When NbMnRuIr [F-43m] is calculated with r²SCAN, the energy above the ground-state hull is 0.0 meV per atom, the E_coh per atom is 6.24 eV/atom, the total DOS at the Fermi energy is 0.16 per eV per atom, the unenhanced Sommerfeld coefficient γ is 1.48 mJ/(mol K²), the crystallographic density D_x is 12.17 g/cm3 and the DFT+SOC formation energy is -0.466 eV/atom.
We ran r²SCAN on rhombohedral Sr₂PtAlO₆ [#166] and found that its energy above the ground-state hull is 41 meV per atom, its E_coh per atom is 5.29 eV/atom, its total DOS at the Fermi energy is 0.20 per eV per atom, its unenhanced Sommerfeld coefficient γ is 4.8 mJ/(mol K²), its crystallographic density D_x is 6.70 g/cm3 and its DFT+SOC formation energy is -2.315 eV/atom.
We ran PBEsol with spin–orbit coupling on SrPtAs [P63/mmc] and found that its superconducting gap Δ is 0.50 meV, its relative spread of SC gap values is 43 %, its London magnetic penetration depth is 56 nm, its coherence length ξ is 130 nm, its renormalized Sommerfeld coefficient γ_0(1 + λ_ep) is 7.7 mJ/(K² mol of formula units) and its spin-summed density of states at the Fermi energy is 0.63 per eV per atom. Measurements on SrPtAs (P63/mmc) find a Sommerfeld coefficient of 7.32 mJ/(mol K²).
When MoRh [P4/mmm] is calculated with GGA-PBEsol, the S_298.15 is 62.44 J/(mol K).
When Zr3VCN [Imm2] (on the lattice of Ti3VCN) is calculated with PBEsol+DMFT, the coefficient of the T-linear term in the electronic heat capacity is 6.744 mJ/(mol K²).
When monoclinic Ti₂AsTe₆ [#12] is calculated with r2SCAN+rVV10, the energy above the ground-state hull is 47 meV per atom, the E_coh per atom is 3.61 eV/atom, the total DOS at the Fermi energy is 0.35 per eV per atom, the unenhanced Sommerfeld coefficient γ is 7.38 mJ/(mol K²), the crystallographic density D_x is 6.01 g/cm3 and the DFT+SOC formation energy is -0.511 eV/atom.
We ran PBEsol+DMFT on rhombohedral MnFeCoNi [#160] (+1.5% biaxial strain in the (0001) plane) and found that its coefficient of the T-linear term in the electronic heat capacity is 40.92 mJ/(mol K²).
When hexagonal Fe₃Zn₄ [#176] is calculated with r²SCAN, the energy above the ground-state hull is 43 meV per atom, the E_coh per atom is 2.82 eV/atom, the total DOS at the Fermi energy is 0.41 per eV per atom, the unenhanced Sommerfeld coefficient γ is 6.72 mJ/(mol K²) and the crystallographic density D_x is 7.85 g/cm3.
When orthorhombic ordered Hf₀.₅Zr₁.₅Ge [#42] is calculated with r²SCAN, the energy above the ground-state hull is 2 meV per atom, the E_coh per atom is 5.98 eV/atom, the total DOS at the Fermi energy is 0.46 per eV per atom, the unenhanced Sommerfeld coefficient γ is 3.27 mJ/(mol K²), the crystallographic density D_x is 8.34 g/cm3 and the DFT+SOC formation energy is -0.783 eV/atom.
We ran r²SCAN on tetragonal Ag₃SbS₄ [#121] and found that its heat capacity at constant volume (50 K) is 82.4 J/(mol K), its heat capacity at constant volume (100 K) is 130.4 J/(mol K), its heat capacity at constant volume (200 K) is 173.6 J/(mol K), its heat capacity at constant volume (298 K) is 186.4 J/(mol K), its heat capacity at constant volume (600 K) is 196.0 J/(mol K) and its heat capacity at constant volume (1000 K) is 198.4 J/(mol K).
When monoclinic Sc₆GeSe₂S₃ [#12] is calculated with r²SCAN, the energy above the ground-state hull is 22 meV per atom, the E_coh per atom is 5.34 eV/atom, the total DOS at the Fermi energy is 0.44 per eV per atom, the unenhanced Sommerfeld coefficient γ is 12.4 mJ/(mol K²) and the crystallographic density D_x is 4.32 g/cm3.
When tetragonal CaLaCo₄As₄ [#123] is calculated with PBEsol+DMFT, the coefficient of the T-linear term in the electronic heat capacity is 66.96 mJ/(mol K²).
We ran r²SCAN on tetragonal La₂Sc₂Ge₂C [#139] and found that its energy above the ground-state hull is 0.0 meV per atom, its E_coh per atom is 5.45 eV/atom, its total DOS at the Fermi energy is 0.09 per eV per atom, its unenhanced Sommerfeld coefficient γ is 1.40 mJ/(mol K²) and its crystallographic density D_x is 5.39 g/cm3.
When scheelite-type samarium(III) arsenate (SmAsO4) is calculated with r²SCAN, the entropy of lattice vibrations at 50 K is 6.6 J/(mol K), the entropy of lattice vibrations at 100 K is 27.0 J/(mol K), the entropy of lattice vibrations at 200 K is 73.2 J/(mol K), the entropy of lattice vibrations at 298 K is 112.2 J/(mol K), the entropy of lattice vibrations at 600 K is 199.2 J/(mol K) and the entropy of lattice vibrations at 1000 K is 271.2 J/(mol K).
When hexagonal IrRu₃ [#194] is calculated with GGA-PBEsol, the mean linear expansion coefficient α at 300 K is 5.733 10⁻⁶/K, the Grüneisen constant γ at 300 K is 2.145, the isobaric heat capacity at 300 K is 95.68 J/(mol K) and the S_298.15 is 115.08 J/(mol K).
We ran r2SCAN, quasi-harmonic to first order, at constant pressure, with the electrons' part, if any on monoclinic CaCu₂Si [#14] and found that its r2SCAN isobaric heat capacity at 300 K is 95.6 J/(mol K).
We ran GGA-PBEsol on half-Heusler HfCoBi [F-43m] and found that its lowest zone-centre optic mode frequency (negative when imaginary) is 151.1 cm-1, its relative permittivity ε_r (electronic contribution, averaged over directions) is 19.76, its mean linear expansion coefficient α at 300 K is 8.289 10⁻⁶/K, its Grüneisen constant γ at 300 K is 1.666, its isobaric heat capacity at 300 K is 72.00 J/(mol K) and its S_298.15 is 106.20 J/(mol K).
We ran r²SCAN on C36 HfFe₂ and found that its energy above the ground-state hull is 8 meV per atom, its E_coh per atom is 5.48 eV/atom, its total DOS at the Fermi energy is 0.52 per eV per atom, its unenhanced Sommerfeld coefficient γ is 3.63 mJ/(mol K²), its crystallographic density D_x is 11.06 g/cm3 and its DFT+SOC formation energy is -0.252 eV/atom.
When cubic NbZrAl₄ [#216] is calculated with PBEsol+DMFT, the coefficient of the T-linear term in the electronic heat capacity is 5.160 mJ/(mol K²).
When orthorhombic Hf₆FeCo [#38] is calculated with r²SCAN, the energy above the ground-state hull is 65 meV per atom, the E_coh per atom is 6.03 eV/atom, the total DOS at the Fermi energy is 0.75 per eV per atom, the unenhanced Sommerfeld coefficient γ is 14.16 mJ/(mol K²), the crystallographic density D_x is 12.79 g/cm3 and the DFT+SOC formation energy is -0.093 eV/atom.
We ran r²SCAN on trigonal Ba₃CdTe₂O₉ [#164] and found that its energy above the ground-state hull is 87 meV per atom, its E_coh per atom is 4.54 eV/atom, its total DOS at the Fermi energy is 0.013 per eV per atom, its unenhanced Sommerfeld coefficient γ is 0.4 mJ/(mol K²), its crystallographic density D_x is 6.74 g/cm3 and its DFT+SOC formation energy is -2.050 eV/atom.
When orthorhombic La₃Au₄Ga₄ [#71] is calculated with r²SCAN, the energy above the ground-state hull is 32 meV per atom, the E_coh per atom is 4.16 eV/atom, the total DOS at the Fermi energy is 0.63 per eV per atom, the unenhanced Sommerfeld coefficient γ is 16.3 mJ/(mol K²), the crystallographic density D_x is 9.80 g/cm3 and the DFT+SOC formation energy is -0.835 eV/atom.
When Sc2RuGa2 [C2/m] is calculated with r²SCAN, the energy above the ground-state hull is 84 meV per atom, the E_coh per atom is 4.63 eV/atom, the total DOS at the Fermi energy is 0.39 per eV per atom, the unenhanced Sommerfeld coefficient γ is 4.65 mJ/(mol K²) and the crystallographic density D_x is 6.07 g/cm3.
When TiO2 [C2/m] is calculated with r2SCAN, harmonic, the ratio of the frequencies just above and just below the lowest phonon gap in r2SCAN (1 for a gapless spectrum) is 1, the phonon zero-point energy computed with the r2SCAN functional is 73.8 meV per atom and the vib. entropy (298 K, r2SCAN) is 50.4 J/(mol K). Measurements on TiO2 (phase not stated) find a standard entropy of 50.33 J/(mol K) (298 K).